First-principles data

With r²SCAN, we obtain for Ti11PdP8 [Pbam] a Ti 3d PDOS at EF (states/eV/Ti atom) of 0.90, a Pd 4d PDOS at EF (states/eV/Pd atom) of 0.23 and a P 3p PDOS at EF (states/eV/P atom) of 0.053.
Calculations on tetragonal NaZn2GaSe4 [I-42m, no. 121] with r2SCAN+rVV10 yield a ΔHf of -0.9 eV per atom.
With HSE06, we obtain for tetragonal ordered In0.5Al0.5P [P-4m2, no. 115] a computed E_gap of 2.3 eV. Experimentally, In0.5Al0.5P (alloy, F-43m) has a smallest direct gap of 2.69 eV (film, 5 K).
With HSE06, we obtain for Hf2SeS3 [P-3m1] a high-frequency relative permittivity of 7.31, an index of refraction of 2.70, a linear birefringence of 0.732, a normal-incidence reflectance below the band gap of 0.212 and an electronic part of the polarisability (αel) of 22.5 Å³ per formula unit.
With r²SCAN, we obtain for neutral copper on the arsenic site (CuAs) in monoclinic CsCuAs [C2/m, no. 12] (36-atom simulation cell) an average DOS within approximately ±0.4 eV of the Fermi level of 0.555 states/eV per atom.
Calculations on HfSn2O6 [P-31m] (+2.4% uniaxial strain along [0001], other dimensions held) with LC-ωPBE (remark: without LO-TO splitting) yield a highest-frequency Γ mode without LO–TO splitting of 736 cm⁻¹.
With r2SCAN+rVV10, we obtain for monoclinic KFeSeS [C2, no. 5] a Fe–S nearest-neighbor distance of 2.22 Å, a Fe–Se nearest-neighbor distance of 2.35 Å, a K–Se nearest-neighbor distance of 3.31 Å and a K–S nearest-neighbor distance of 3.36 Å.
With r2SCAN+rVV10, we obtain for CuAu3(100) on GaSb(100) (remark: this method failed a lab check: work of separation) an interfacial work of separation of 1.66 J/m^2.